Formula & Space group & System & Theory & Remark & Computed band gap [eV] & measured \\
\hline
ordered Mg$_{0.5}$Cd$_{0.5}$S & P3m1 & - & HSE06@PBE & - & 2.85 & - \\
Ta$_2$Hf$_4$O$_{13}$ & P1 & - & DFT-HSE06 & - & 4.84 & - \\
PtLi$_2$H$_2$ & Immm & - & DFT-r2SCAN & - & 0.00 & - \\
rock-salt PbS & - & -1.5% (001) biaxial strain & DFT-PBEsol & doubtful: the gap is so narrow that the bands may be crossed or inverted & 0.08 & unstrained PbS (Fm-3m): band gap 0.41 eV (powder, diffuse reflectance) \\
Rb2Na2BaSb2 & R-3m & - & r2SCAN+rVV10 & - & 1.14 & - \\
GaSb & - & 2D slab, parallel bilayer, Sb-on-Ga stacking & DFT-r2SCAN & - & 0.00 & - \\
InTlS$_2$ & I$\bar{4}$2d & - & DFT-HSE06 & - & 2.84 & InTlS2 (C2/c): band gap 2.2 eV (indirect) \\
CsAsS$_2$ & Cc & - & DFT-HSE06 & - & 3.40 & - \\
AlZr$_3$O & Pm$\bar{3}$m & - & DFT-PBEsol & - & 0.00 & - \\
InCsH$_4$ & R3m & start: r²SCAN & GW (G0W0 from r2SCAN) & - & 7.19 & - \\
zinc-blende CdSe & - & P = 3 GPa & DFT-r2SCAN & - & 1.13 & CdSe (zincblende, F-43m) at ambient pressure: band gap 1.7 eV (300 K) \\
Cd4PTe2Br & Pmm2 & +2.4% uniaxial strain along [100], other dimensions held & PW91 & - & 0.34 & - \\
BPO$_4$ & P1 & - & DD-r2SCANH & - & 11.87 & - \\
B2AsSb & P-4m2 & +1% biaxial strain in the (100) plane & HSE06@PBE & - & 1.31 & - \\
Na$_2$O & Fm$\bar{3}$m & uniaxial strain ε = -1% along [001] & DFT-HSE06 & - & 3.42 & - \\
ZrHf$_3$Ba$_4$S$_{12}$ & P$\bar{1}$ & uniaxial strain ε = -3% along [001] & WC & - & 1.07 & - \\
rock-salt CaS & - & - & DFT-PBE & - & 2.41 & band gap 4.43 eV (NaCl type, single crystal, 2 K, indirect, X conduction band to Gamma valence band) \\
SnTlTeBr & R3m & - & DFT-HSE06 & - & 0.89 & - \\
ScBH & R-3m & - & DFT-r2SCAN & - & 0.00 & - \\
CsI3Cl2 & Amm2 & - & DFT-HSE06 & - & 2.61 & - \\
MoO$_3$ & Pm & - & DFT-HSE06 & - & 1.35 & MoO3 (α, orthorhombic, Pnma): optical gap 3.1 eV (powder, 298 K, approximate, UV-Vis diffuse reflectance) \\
zinc-blende ZnSe & F-43m & - & GW (G0W0 from PBE) & - & 2.36 & band gap 2.7 eV (p-type) \\
Bi$_3$Pb$_4$Rb & R$\bar{3}$m & - & DFT-r2SCAN & - & 0.00 & - \\
TaCuNa$_2$Te$_4$ & I222 & - & r2SCAN+rVV10 & - & 1.00 & - \\
WTaSi & P3m1 & at the lattice parameters of TaNbSi & DFT-PBEsol & - & 0.00 & - \\
Be$_2$MgBr$_6$ & C2/m & - & DFT-HSE06 & - & 4.96 & - \\
TcVBr$_2$Cl$_4$ & C2 & - & DFT-r2SCAN & - & 0.44 & - \\
Pb3Te2I2 & R-3m & - & DFT-HSE06 & - & 1.66 & - \\
cubic HgF$_2$ & - & - & DFT-HSE06 & - & 2.90 & - \\
ordered Mg$_{0.5}$Zn$_{0.5}$Se & R$\bar{3}$m & - & PBE0@PBE & - & 1.85 & - \\
VTiGe$_2$Si$_2$(100) slab & C2 & film thickness 6.3 Å & DFT-PBEsol & - & 0.00 & - \\
NiFeMn & Fmm2 & - & DFT-PBEsol & - & 0.00 & - \\